1. Br5Ce2Cl (Pm, #6): r2SCAN+U electron density-of-states effective mass 31 m_e, NC (300 K) 4.3e+21 per cm³, energy distance to the next-lowest conduction band with the same spin orientation 0.00 eV, ΔE from CBM to opposite-spin CBM 0.89 eV, effective mass (holes) 31 m_e, hole density-of-states effective mass 19 m_e
2. CrGaMoO6 (P4_2nm, #102), at 600 K: r2SCAN+U κL,a 4.6 W m⁻¹ K⁻¹, LTC along the b-axis 4.6 W m⁻¹ K⁻¹, κ_lat (c axis) 4.1 W m⁻¹ K⁻¹
3. CdSe (R3m, #160): GGA-PBEsol lowest zone-centre optic mode frequency (negative when imaginary) 30.99 cm⁻¹, average lattice thermal conductivity at room temperature 7.087 W m⁻¹ K⁻¹, phonon thermal conductivity κph in the plane normal to c at room temperature 7.174 W m⁻¹ K⁻¹, lattice thermal conductivity κL along c at room temperature 6.913 W m⁻¹ K⁻¹, isotropic average of the lattice thermal conductivity tensor at room temperature in the absence of isotopic disorder 7.262 W m⁻¹ K⁻¹ [expt.: CdSe (P63mc): thermal conductivity 9 W/(m K) (295 K); CdSe (hexagonal, point group 6mm, P63mc): thermal conductivity 6.2 W/(m K) (single crystal, in the basal plane, 293 K), thermal conductivity 6.9 W/(m K) (single crystal, along c, 293 K)]
4. Ag2Ga2SSeTe2 (C2, #5): GGA-PBEsol lowest zone-centre optic mode frequency (negative when imaginary) 26.57 cm⁻¹
5. AgCl6Ta (R-3, #148), -0.75% biaxial strain in the (0001) plane: HSE06 hybrid DFT computed bandgap 3.33 eV
6. Ca2MgO6Ru (C2/m, #12): r2SCAN meta-GGA modulus of rigidity 58.6 GPa, Young's modulus 155 GPa, ν 0.32, mass density 4.40 g/cm³, incompressibility K 146 GPa, universal anisotropy index (5G_V/GR + KV/KR − 6) 0.80
7. TiV12Mo6 (P-1): r2SCAN meta-GGA μ_0M_s 0.040 T, spin polarization at EF -1 %
8. CoF6LiMg (P4_2nm, #102): HSE06 hybrid DFT computed minimum vertical gap between the valence and conduction bands 4.29 eV
9. PdAuTeO6 (C2/c), at 600 K: r2SCAN meta-GGA size of cubic forces relative to harmonic forces in per cent for classical thermal motion 21, percentage contribution of four-phonon processes to the scattering of heat-carrying phonons 8, percentage of κ_lat carried by phonon coherences 7
10. Br4PbSr (P4/mmm, #123): PET-OMAD-S (machine-learned potential) elastic constant C44 6.97 GPa, max. Γ phonon freq. (computed cell) 127.9 cm⁻¹, ν_VRH 0.343, vL (polycrystal) 3.040 km s⁻¹, speed of sound (shear waves, polycrystal) 1.485 km s⁻¹, Debye temperature derived from elastic moduli 156.1 K
11. RbPbIn2Br5 (Cmc21): r2SCAN+rVV10 cell volume per atom 38.7 Å³ per atom
12. I41/amd Sn(101) on Fm-3m YB12(111), fit 2: r2SCAN+rVV10 d_min (film–substrate) 2.35 Å
13. AlGd3O6 (Cmc2_1, #36): r2SCAN meta-GGA maximum local spin magnetic moment μ_spin within a sphere 6.86 μB, average spin splitting in the highest 1 eV of occupied states 0.016 eV, average spin splitting in the lowest 1 eV of unoccupied states 0.004 eV, energy of the most stable non-altermagnetic spin configuration with respect to the most stable altermagnetic one 0.0 meV per magnetic atom
14. alpha-quartz O2Si, Zr-for-Si substitution adjacent to an interstitial Na atom: HSE06 hybrid DFT (remark: the host may rearrange around Zr_Si–Na_i(-1)) μ_spin(q = -1) 0 μB
15. Cl4Hg2K2O3S (P2_1/m, #11): r2SCAN meta-GGA energy above hull (E_hull) 36 meV atom⁻¹, E_coh 3.03 eV per atom, mass density 4.21 g/cm³, energy of formation including the spin-orbit interaction -1.419 eV per atom
16. NiSi2(110)/1L-WSi2N4: r2SCAN+rVV10 unrelaxed W_sep 0.339 J m⁻², interlayer distance 3.47 Å, contact work function 4.802 eV, shift of the vacuum level caused by the 2D overlayer -0.382 eV
17. LaPt2Zn2 (P4/mmm, #123): GGA-PBEsol bulk modulus 124 GPa
18. LaCuW2O8 (P-1), (10-1) surface, ending in O over O: r2SCAN meta-GGA surface formation energy 0.54 J m⁻²
19. P-3m1 Sb2Te(0001) on I41/amd Sn(100): r2SCAN+rVV10 ideal work of separation (W_sep) 0.52 J m⁻², d_min (film–substrate) 3.06 Å, Φ(Sb2Te) − Φ(Sn) 0.20 eV
20. C12H12Br3N2Sb (P-1, #2): r2SCAN+rVV10 elastic stiffness C45 0.1 GPa, elastic stiffness C46 0.9 GPa, elastic stiffness C56 -0.3 GPa
21. AgCoIrNi (Pmm2, #25), -0.5% uniaxial strain along [010]: r2SCAN meta-GGA lowest zone-centre optic mode frequency (negative when imaginary) 85.60 cm⁻¹
22. O6Tl2UZr (Fm-3m, #225): HSE06 hybrid DFT computed minimum vertical gap between the valence and conduction bands 2.07 eV, computed SOC-corrected band gap 1.92 eV, computed lowest direct bandgap including spin-orbit interaction 1.92 eV
23. delafossite AgCrO2: HSE06 hybrid DFT high-frequency relative permittivity 5.93, real part of the refractive index 2.44, birefringence Δn 0.110, electronic zero-frequency reflectivity R(0) 0.175, electronic polarizability 7.14 Å³ per formula unit
24. BaGaSiZn2 (I4mm, #107): r2SCAN meta-GGA Zn quadrupolar coupling magnitude 9.63 MHz, frequency of the uppermost Zn NQR line 2.81 MHz, Vzz(Ga) 0.45 ×10²¹ V/m², Ga-site field-gradient asymmetry parameter 0.00, Ga quadrupolar coupling magnitude 1.87 MHz, frequency of the uppermost Ga NQR line 0.934 MHz